First-principles data

According to r²SCAN, the palladium zirconium antimonide Pd2ZrSb (P63/mmc, No. 194) has a quadrupole coupling size (Zr) of 8.05 MHz, a highest NQR line (Zr) of 2.41 MHz, a field gradient Vzz (Sb) of -0.44 ×10²¹ V/m², a field gradient's asymmetry (Sb) of 0.00, a quadrupole coupling size (Sb) of 5.74 MHz and a highest NQR line (Sb) of 1.72 MHz.
At the r²SCAN+rVV10 level, the strontium calcium magnesium arsenide SrCaMgAs2 (Cmc21, No. 36) shows a nearest neighbours (Mg–As) of 2.61 Å, a nearest neighbours (Ca–As) of 2.93 Å and a nearest neighbours (Sr–As) of 3.14 Å.
At the PBEsol level, the lithium zinc bismuth fluoride LiZnBiF6 (P3, No. 143) shows a mean electron mass of 0.74 electron masses.
At the r²SCAN level, the (100) surface plane of sodium tin selenide Na2SnSe3 (P21/c, No. 14) shows a surface energy of 0.17 J/m².
According to r²SCAN, the Mg-Ir-Ga compound MgIr2Ga (P4/mmm, No. 123) has a permittivity at 633 nm (ε1) of 2.6 and a permittivity at 633 nm (ε2) of 12.
According to r²SCAN+rVV10, InTeSe3 (P21/m) has a computed band gap with spin-orbit coupling of 0.00 eV.
At the r²SCAN level, the tantalum vanadium oxide TaVO5 (Pnma, No. 62) shows a strongest infrared line of 727 cm-1, a strongest infrared line's intensity of 2512 km/mol, a total infrared intensity of 16902 km/mol and a highest polar longitudinal frequency of 1073 cm-1.
At the r²SCAN level, the La-Y-Rh-Ga compound La2YRh4Ga3 (P-4m2, No. 115) shows a mean interband ε2 from 800 to 2500 nm of 29.
According to r²SCAN, the strontium rhodium iridium antimonide Sr2RhIr3Sb4 (P-4m2, No. 115) has a volume of 22.2 Å³ per atom.
According to r²SCAN, the Y-Pt-In compound Y4PtIn (F-43m, No. 216) has a bulk modulus of 66 GPa.
According to r²SCAN+rVV10, PaOCl (C2/m, No. 12) has a hole density of states mass of 13 m_e, an effective density of valence states at 300 K of 1.2e+21 per cm³ and a distance to the next valence band of its spin of 0.00 eV.
At the HSE06 level, Mg2BN2Cl (C2/c, No. 15) shows an energy of formation of -1.25 eV per atom.
At the r²SCAN+rVV10 level, the cesium bismuth zinc chloride CsBiZn2Cl8 (R-3, No. 148) shows an electron density of states mass of 1.0 m_e, an effective density of conduction states at 300 K of 2.7e+19 per cm³, a distance to the next conduction band of 0.25 eV, a hole mass of 11 m_e, a hole density of states mass of 14 m_e and an effective density of valence states at 300 K of 1.3e+21 per cm³.
According to revTPSS, β-Na2S2 has an energy of formation of -0.91 eV per atom. As measured, it has a formation enthalpy of -398 kJ/mol, or -1.03 eV/atom (powder, 298.15 K, experimental value quoted from the National Bureau of Standards tables).
According to r²SCAN, KDyO2 (R-3m) has a mean Bader basin volume (K) of 18.5 Å³, a mean Bader basin volume (Dy) of 13.8 Å³ and a mean Bader basin volume (O) of 15.8 Å³.
According to vdW-DF-cx, the B(i) (q = 0) defect in Al3B5N5P3 (Cm, No. 8) (pure-element reservoirs, 32-atom supercell) (remark: doubtful: it includes the strain energy of another functional's geometry) has a defect formation energy of 1.29 eV.